First-principles data

Tl2CaC2O6 (R-3m) by hybrid DFT (HSE06) => computed energy gap 4.94 eV
TaBiO4 (P2/c) by DFT (r2SCAN) => computed energy gap 3.14 eV; vs observed: TaBiO4 (P-1): band gap = 2.77 eV (powder, UV-visible diffuse reflectance)
hexagonal NbB2, -2% uniaxial strain along [11-20] by DFT (r2SCAN) => computed energy gap 0.00 eV; vs observed: unstrained NbB2 (AlB2 type, P6/mmm): band gap = 0 eV (a metal, no gap)
NaAu2 (Fd-3m) by vdW-DF-cx => computed energy gap 0.00 eV
GaCsHP3O10 (C2) by DFT (r2SCAN) => computed energy gap 5.70 eV
AlGaInAs3 (Imm2) by HSE06@PBE => computed energy gap 1.25 eV
GaCuCl4 (C2221) by hybrid DFT (HSE06) => computed energy gap 3.71 eV
ZnNaAs (P-6m2) by hybrid DFT (HSE06) => computed energy gap 0.85 eV
Sn3Au2Mg (P-4m2) by DFT (r2SCAN) => computed energy gap 0.00 eV
ordered In0.5Sc0.5N (P-4m2), on the lattice of InGaN2 by hybrid DFT (HSE06) => computed energy gap 2.67 eV
SnCoCa2O6 (P21/c) by DFT-PBE => computed energy gap 0.09 eV
CdHg2Mg4F12 (P-31m) by hybrid DFT (HSE06) => computed energy gap 4.36 eV
MoLiKO4 (Cc) by evGW0 => computed energy gap 8.00 eV
ordered CuIn0.5Ga0.5Se2 (I-4), +4.5% shear strain between [001] and [100] by PW91 => computed energy gap 0.00 eV
AlSb, (100)-oriented film, about 14 Å thick, with As for the outermost Sb by DFT (LDA) => computed energy gap 0.00 eV
ordered Cs0.5Rb0.5LuO2 (P-6m2) by hybrid DFT (HSE06) => computed energy gap 4.31 eV
HgCaCl4 (P21/c) by G0W0 with spin-orbit coupling => computed energy gap 4.43 eV
Ga2MgGeO6 (R3) by hybrid DFT (HSE06) => computed energy gap 4.73 eV
Ba2S3 (I41md) by DFT-PBEsol => computed energy gap 1.49 eV
Mg3B2O2 (R-3m) by DFT-PBE => computed energy gap 0.00 eV
AgTaOCl4 (C2/m) by hybrid DFT (HSE06) => computed energy gap 3.30 eV
Na2S2O3 (Cm) by hybrid DFT (HSE06) => computed energy gap 5.66 eV
NaSi2O4(OH) (P21) by r2SCAN+rVV10 => computed energy gap 5.58 eV
rocksalt ZnO by evGW0 => computed energy gap 3.34 eV; vs observed: ZnO (phase not stated): band gap = 3.4 eV (bulk, experimental value)